Calculated properties

MnPt2Ni4 (P-1) by PBEsol → average volume per atom 12.2 Å3/atom
Fe$_{3}$GaN (R$\bar{3}$m) by r2SCAN → average volume per atom 11.1 Å3/atom
AlSiP (R3m) by PBEsol → average volume per atom 20.4 Å3/atom
TlSn$_{2}$Br$_{5}$ (I4/mcm) by r2SCAN+rVV10 → average volume per atom 30.6 Å3/atom
RaIr$_{4}$S$_{8}$ (C2/m) by r2SCAN → average volume per atom 18.7 Å3/atom
LiEu$_{3}$O$_{4}$ (Pnma) by r2SCAN → average volume per atom 14.2 Å3/atom; vs lab value: volume 14.51 Å³/atom (diffraction)
Th2Te3Se3 (Pm) by r2SCAN → average volume per atom 33.2 Å3/atom
CuMoO4 (Cmcm) by PET-OMat-S (machine-learned potential) → average volume per atom 13.5 Å3/atom; vs lab value: CuMoO4 (P-1): volume 12.68 Å³/atom (diffraction)
InSbTe4 (C2/m) by optB86b-vdW → average volume per atom 31.0 Å3/atom
rutile TiO$_{2}$ (P4$_{2}$/mnm) by SevenNet-0+D3(BJ) (machine-learned potential) → average volume per atom 10.5 Å3/atom; vs lab value: volume 10.41 Å³/atom (diffraction)
C5H8NO3PSe (P21/c) by rVV10 → average volume per atom 10.6 Å3/atom
Zr4ON3 (Cmmm) by optB86b-vdW → average volume per atom 12.0 Å3/atom
cubic KTaO$_{3}$ by HSE06 → average volume per atom 12.7 Å3/atom; vs lab value: volume 12.69 Å³/atom (298 K, diffraction)
SnGeSeTe (P2$_{1}$/m), uniaxial strain ∥ [010]: +1% by rVV10 → average volume per atom 29.9 Å3/atom
Hf$_{3}$Si$_{3}$N$_{8}$ (C2), +1% (001) biaxial strain by r2SCAN → average volume per atom 11.7 Å3/atom
Li$_{3}$PdCu$_{3}$ (I4mm) by r2SCAN → average volume per atom 13.0 Å3/atom